First-principles data

SrPdRhO6 (P312) by r²SCAN → electron DOS mass mde 12 m_0, effective conduction band density of states (300 K) 1.1e+21 per cm³, ΔE to next CB (same spin) 0.22 eV, effective mass (holes) 1.7 m_0, hole DOS mass mdh 3.9 m_0, valence band effective density of states Nv at 300 K 1.9e+20 per cm³
monoclinic TiRhSi (#11) by r²SCAN → lightness (L*) 80, CIELAB a* -1, CIE b* 3, chroma C* 4
La2Pd4Zn3Ge (P-4m2) by r²SCAN → mean atoms-in-molecules (AIM) basin volume for La 22.2 Å³, mean atoms-in-molecules (AIM) basin volume for Pd 21.8 Å³, mean atoms-in-molecules (AIM) basin volume for Zn 14.9 Å³, mean atoms-in-molecules (AIM) basin volume for Ge 18.6 Å³
C32H24N2O8Rh2 (C2/m) by r²SCAN+rVV10 → average N Bader charge -1.27 e, average H Bader charge 0.07 e, average Rh Bader charge 1.10 e, average C Bader charge 0.25 e, average O Bader charge -1.17 e
tetragonal YZn2Sn2 (#129) by PET-OMat-S (machine-learned potential) (remark: doubtful: it relaxed to a cell whose proportions differ from the given one's by over 8%; without LO-TO splitting) → highest Γ-point phonon frequency 227 cm^-1
monoclinic CsBr2 (#12) by r²SCAN → static dielectric constant κ 10.0
ZnNiCrO(PO4)2 (Pnma) by r²SCAN+U → electron DOS mass mde 5.9 m_0, effective conduction band density of states (300 K) 3.6e+20 per cm³, ΔE to next CB (same spin) 0.00 eV, energy separation to the opposite-spin conduction band minimum 1.76 eV, effective mass (holes) 4.7 m_0, hole DOS mass mdh 4.2 m_0
cubic ZrOSe (#198) by r²SCAN → ΔE_hull 34 meV atom⁻¹, cohesive energy (E_coh) 6.31 eV atom⁻¹, density 6.19 g/cc
monoclinic NbPtGe (#11), (010) slab, 5.8 Å film by HSE03 → theoretical band gap Eg 0.00 eV; vs experiment: bulk NbPtGe (Pnma): band gap = 0 eV (metallic, no gap)
triclinic Ca3Si3O8(OH)2 (#2) by HSE → theoretical Eg^dir 6.76 eV, theoretical band gap with SOC 6.63 eV
triclinic C12H18O5 (#2) by r²SCAN+rVV10 → electron effective mass along a direction 12° from [1−10] 3.9 m_0, electron effective mass along a direction 10° from [110] 11 m_0
Na2BaCrO4 (I-42m) by r²SCAN+U → average Na Bader charge 0.86 e, average Ba Bader charge 1.56 e, average Cr Bader charge 1.94 e, average O Bader charge -1.31 e
BiPaTe4 (P2/m) by r²SCAN+rVV10 → Bi-site Vzz 16.9 ×10²¹ V/m², asymmetry parameter η of the Bi EFG tensor 0.43, unsigned quadrupole coupling constant (QCC) of Bi 172 MHz, highest NQR transition frequency for Bi 28.3 MHz, Pa-site Vzz 11.4 ×10²¹ V/m², asymmetry parameter η of the Pa EFG tensor 0.67
monoclinic InNb3O9 (#4) by r²SCAN → rigidity modulus 43 GPa, modulus of elasticity in tension 111 GPa
Ba3Cu4Si4 (C2/m) by r²SCAN → DOS(EF) 0.56 per eV per atom
orthorhombic Rb2PtTe2 (#71), at 300 K by r²SCAN+rVV10 → cubic anharmonic force as a percentage of the harmonic force at classical thermal displacements 22, four-phonon share of heat-carrying phonon scattering in per cent 13, percentage of κ_lat carried by phonon coherences 3
PtC (R-3m) by r²SCAN+rVV10 → magnetic moment per atom 0.00 μ_B/atom
monoclinic Y2CuP2O (#12) by r²SCAN → Cu-site Vzz 3.56 ×10²¹ V/m², asymmetry parameter η of the Cu EFG tensor 0.61, unsigned quadrupole coupling constant (QCC) of Cu 19.0 MHz, highest NQR transition frequency for Cu 10.0 MHz, O-site Vzz 0.69 ×10²¹ V/m², asymmetry parameter η of the O EFG tensor 0.60
Fe0.5Sn0.5Pt3 (#221), disordered solid solution by r²SCAN → enthalpy of mixing 13.4 meV atom⁻¹, mixing enthalpy interaction parameter 0.215 eV per shared site, net spin moment ms 0.00 μ_B/atom, density 18.02 g/cc, deviation from Vegard's law, (V − V_Vegard)/V_Vegard 0.2 %
Cu9GaAl2 (P4/mmm) by r²SCAN → real relative permittivity (n² − k²) at 633 nm -8.4, optical dielectric constant (imaginary part, 633 nm) 4.7
Rh2Si/Si(001) metal-semiconductor junction, with Ga segregated at the interface by r²SCAN with HSE06 band edges (remark: this method failed its lab check) → n-type SBH 0.65 eV, p-type SBH 0.47 eV
cubic VMo3 (#225) by GGA-PBEsol → theoretical band gap Eg 0.00 eV
cubic Th6Mn23 (#225) by r²SCAN → thorium 6d occupation number per atom 3.4, normalized first moment of the occupied Th 6d projected density of states about EF -2.02 eV, thorium 5f occupation number per atom 0.5, normalized first moment of the occupied Th 5f projected density of states about EF -1.50 eV, manganese 3d occupation number per atom 5.6, normalized first moment of the occupied Mn 3d projected density of states about EF -3.09 eV
Ru5Ir (P-62m) by HSE → theoretical band gap Eg 0.00 eV